- NaSnIrH$_{6}$ [P3m1]: GGA-PBEsol lowest Γ-point phonon frequency excluding acoustic modes (imaginary reported as negative) 54.79 cm⁻¹, average ε$_{∞}$ 7.743, long-wavelength index of refraction (isotropic average) 2.783
- CrHg3 [I4/mmm]: LDA (remark: not the ground state) K$_{0}$ 85 GPa
- Rb2CdO2 [I4/mmm]: GGA-PBEsol ε(0) 7.2
- film of TaSi$_{2}$(10$\bar{1}$0) (P6$_{4}$22) on HoTl(110) (Pm$\bar{3}$m): r2SCAN+rVV10 work of separation 2.81 J m⁻², shortest interatomic distance across the interface 2.75 Å, work function difference (TaSi$_{2}$ minus HoTl) 0.76 eV
- BiNbO$_{4}$ [Cmc2$_{1}$]: r2SCAN + spin-orbit coupling spin-splitting energy ΔE (VB) 2 meV, spin-orbit-induced spin splitting in the conduction band 3 meV, spin-splitting parameter α of the conduction band 0.09 eV Å
- Ca$_{2}$Cu$_{3}$AgGe$_{4}$ [P$\bar{4}$m2]: r²SCAN PDOS(E$_{F}$) of calcium 3d orbitals per eV per atom of Ca 0.26, PDOS(E$_{F}$) of copper 3d orbitals per eV per atom of Cu 0.13, PDOS(E$_{F}$) of silver 4d orbitals per eV per atom of Ag 0.11, PDOS(E$_{F}$) of germanium 4s orbitals per eV per atom of Ge 0.055, PDOS(E$_{F}$) of germanium 4p orbitals per eV per atom of Ge 0.49
- C$_{17}$H$_{12}$Cl$_{2}$N$_{2}$O$_{2}$S$_{2}$ [P$\bar{1}$]: r2SCAN+rVV10 average Bader charge of C 0.18 e, average Bader charge of H 0.09 e, average Bader charge of O -1.20 e, average Bader charge of N -0.82 e, average Bader charge of S 0.17 e, average Bader charge of Cl -0.24 e
- Y$_{8}$Ni [P$\bar{6}$2m]: r²SCAN d ln M/d ln V 1.31, K 43.4 GPa
- ordered Ge$_{0.25}$Si$_{0.75}$ [P$\bar{4}$m2], under 0.5 GPa pressure: HSE computed bandgap energy 0.95 eV
- C$_{9}$H$_{10}$BrNO [Cc]: HSE computed direct gap E$_{g}$^dir 4.10 eV, bandgap calculated with spin–orbit coupling (SOC) 4.09 eV
- beta-BiFeO3 [Pnma], at 4 GPa: HSE (remark: not the ground state) largest single-site spin moment (m$_{max}$) 4.238 μB [lab value: BiFeO3 (R3c): ordered moment = 3.9 μB (for Fe, give or take 0.2, including the spin that spreads onto neighbouring oxygen, at 5 K, by inelastic neutron scattering, on a single crystal)]
- ordered Hf$_{2}$Nb$_{2}$In$_{0.5}$Ga$_{0.5}$ [Cmmm]: GGA-PBEsol volume per atom 19.1 Å^3/atom